DFT results

We ran r²SCAN on Sr2PtO4 (space group Cmce) and found that its number of 5d electrons per platinum atom in filled states is 7.6, its centroid of the occupied Pt 5d PDOS (E_VBM = 0) is -4.03 eV, its number of 2p electrons per oxygen atom in filled states is 5.1 and its centroid of the occupied O 2p PDOS (E_VBM = 0) is -2.95 eV.
When Fe4PtPdNi2 (space group Cmmm) (10 GPa) is calculated with r2SCAN+rVV10, the magnetic moment is 1.72 μB/atom.
When Ba8AgAu3 (space group R-3m) is calculated with r2SCAN+rVV10, the shear modulus μ is 5.5 GPa, the E is 14.4 GPa, the transverse contraction ratio is 0.31, the ρ_calc is 5.18 g cm⁻³, the bulk modulus is 12.1 GPa and the AU is 0.45.
We ran PBEsol on the (100) CsTlCu2Cl4 surface (space group I222) (slab thickness = 18.4 Å) and found that its theoretical band-gap energy is 2.66 eV.
When a Ca(111) coating on B-terminated ScB2(11−21) is calculated with r2SCAN+rVV10, the interface separation energy is 2.70 J/m2, the adhesion work (no more than twice the surface energy of the metal) is 1.12 J/m2, the equilibrium wetting angle θeq is 0 ° and the interlayer distance at the interface is 1.68 angstrom.
We ran r2SCAN+rVV10 on amorphous Si69Al31 oxynitride with 40% N (remark: a learned potential made the glass; this method failed its lab check; its conductivities tend to be low) and found that its κAF at room temperature is 1.22 W/(m K) and its thermal diffusivity (300 K) is 0.583 mm²/s.
We ran LDA on BaNiSi (space group P2_13) and found that its density of states within about 0.4 eV of the Fermi energy is 0.397 states/eV per atom.
We ran LDA on YSH (space group P-6m2) and found that its theoretical band-gap energy is 1.40 eV.
When Sc4AsSe4 (space group I4/m) is calculated with r²SCAN, the ρ_calc is 4.69 g cm⁻³, the energy above the convex hull of competing phases is 78 meV per atom, the cohesive energy of the solid is 5.04 eV per atom and the density of states at the Fermi energy is 0.30 per eV per atom.
We ran r²SCAN on Co5Ni (space group Cmmm) and found that its magnetic moment at the Ni site is 0.74 μB.
We ran r2SCAN+rVV10 on NbMoSeTe3 (space group P3m1) (under biaxial strain of -1.5% in the (0001) plane) (remark: doubtful: two programs disagree under rVV10) and found that its density of states within about 0.2 eV of the Fermi energy is 0.263 states/eV per atom.
When α-GeSe (space group Pnma) is calculated with HSE06, the atomic volume is 24.0 Å³ per atom. As measured, GeSe (Pnma) has a volume of 22.57 Å³/atom (diffraction).